HfZn2 [No. 189] / r2SCAN / resistivity times mean free path along worst axis 84.6 ×10⁻¹⁶ Ω m²
CeNiAl [P-62m] / r2SCAN / magnetic moment 0.00 μB per atom
cadmium orthoborate (Cd3(BO3)2) [No. 58] / HSE06 / calculated least direct gap 3.23 eV / calculated band gap with spin-orbit coupling 3.23 eV
Mg2In3 [No. 166], neutral antisite In on the Mg sublattice, simulation box of 35 atoms / r2SCAN / mean outward shift of the defect site's first shell of neighbours 0.045 Å / largest shift of a host atom 0.105 Å
La5PtZn4 [No. 123], (1 1 0) surface plane, thickness t = 5.2 Å / HSE03 / calculated band gap 0.00 eV
Zn2OCl2 [P-3m1] / rVV10 (remark: doubtful) / hole mass (harmonic mean over directions) 1.067 m_e
Mg2ZrGeN4 [No. 31] / PBEsol (remark: without LO-TO splitting) / highest zone-center phonon 742 cm⁻¹
A-lanthanum sesquioxide, Zr–vacancy defect pair (Zr_La–Va_La) / r2SCAN (remark: the host may rearrange around Zr_La–v_La(0); the host may rearrange around v_La(-1)) / binding energy (positive if they attract) (Zr_La(+1) + v_La(-1) → Zr_La–v_La(0)) 0.91 eV
Sc3Sb2Se [No. 164] / r2SCAN / density 5.34 g/cm³ / energy above competing phases 25 meV/atom / cohesive energy 4.63 eV/atom / states at Fermi level 0.33 per eV per atom
PtSi [Pmmn] / MACE-MPA-0 (machine-learned potential) (remark: doubtful: it relaxed to a cell whose proportions differ from the given one's by over 8%) / volume 15.3 Å³ per atom; vs observed: PtSi (Pnma): volume = 14.95 Å³/atom (diffraction)
BiSiSe3 [No. 148], N-for-Se substitution, in the growth environment that most promotes this defect / r2SCAN+rVV10 with HSE06 band edges / formation energy with Fermi level in mid gap 2.75 eV
ZnInGaO4 [R3m], Ca on In's site / r2SCAN, against HSE06's band edges / defect's acceptor level, above the valence-band top 0.65 eV / defect's deepest level, from the nearer band edge 0.65 eV / peak of the defect's emission 1.58 eV / defect's classical barrier to capture 0.80 eV
CaZn2WN4 [No. 31] / r2SCAN / mean longitudinal polar phonon 64 meV
ordered Mg0.2Cd0.8Se [No. 82], temperature: 300 K / r2SCAN+rVV10 / median free path (heat carriers) 190 nm / median speed (heat carriers) 2.0 km/s / median lifetime (heat carriers) 79 ps
a-ZrTiLaOx (Zr:Ti:La = 50:30:20) / r2SCAN+rVV10 (remark: a learned potential made the glass) / density 5.30 g/cm³
Pd7Cu2 [No. 12] / r2SCAN / states at the Fermi level per eV per atom of its element (Pd 4d) 1.24 / states at the Fermi level per eV per atom of its element (Cu 3d) 0.37
KBC3F5 [No. 14] / r2SCAN / electrons per atom (filled shells, K 3p) 6.0 / band centre from the valence band top (filled shells, K 3p) -11.85 eV / electrons per atom (filled shells, B 2p) 1.0 / band centre from the valence band top (filled shells, B 2p) -5.93 eV / electrons per atom (filled shells, C 2p) 2.5 / band centre from the valence band top (filled shells, C 2p) -4.81 eV
Ti2VCu [No. 123] / r2SCAN / bulk modulus 127 GPa
Y2TiTe4 [No. 12] / r2SCAN+rVV10 / volume 30.8 Å³ per atom
NiTi0.75Mn0.25O3 [No. 148], random mixed crystal / HSE06 / calculated band gap 3.13 eV
ScPd2Ga [No. 225] / LDA / calculated band gap 0.00 eV
RbBa2PuI8 [No. 10] / r2SCAN+U / other spins edge below the valence band top 0.15 eV / other spins edge above the conduction band bottom 1.76 eV
Ti6NbAl5 [P2/m], +4.5% shear strain between [100] and [010] / PET-OMAD-S (machine-learned potential) / energy relative to the unstrained cell 7.962 meV/atom / shear stress 3.507 GPa
NaCaBiMoO6 [No. 33] / r2SCAN / shear modulus 22 GPa / Young's modulus 57 GPa
CaCl2·2H2O [Pbcn] / r2SCAN+rVV10 and r2SCAN / electron Frohlich coupling 3.09 / electron polaron binding 133 meV / electron polaron mass 0.88 m_e / mean longitudinal polar phonon 41 meV
CaNiTa2N4 [No. 63] / r2SCAN / colour CIELAB (L*) 70 / colour CIELAB (a*) -2 / colour CIELAB (b*) 1 / colour CIELAB (C*) 2
ordered Na0.8Li0.2NiO2 [No. 12] / r2SCAN+U / distance to the next valence band of its spin 0.01 eV
SrNiH3 [No. 221] / r2SCAN / magnetic moment 0.00 μB per atom
Sc4IrIn3 [No. 123] / r2SCAN / calculated band gap with spin-orbit coupling 0.00 eV
ordered Hf0.5Zr0.5S2 [No. 12] / r2SCAN+rVV10 / bulk modulus 37 GPa
stannic sulfate (Sn(SO4)2) [No. 12] / r2SCAN+rVV10 / mean Bader basin volume (Sn) 10.6 Å³ / mean Bader basin volume (S) 3.6 Å³ / mean Bader basin volume (O) 15.3 Å³
LaAuO3 [No. 57] / r2SCAN / energy above hull 0.0 meV/atom / cohesive energy 5.27 eV/atom / density 8.43 g/cm³ / formation energy with spin-orbit coupling -2.110 eV/atom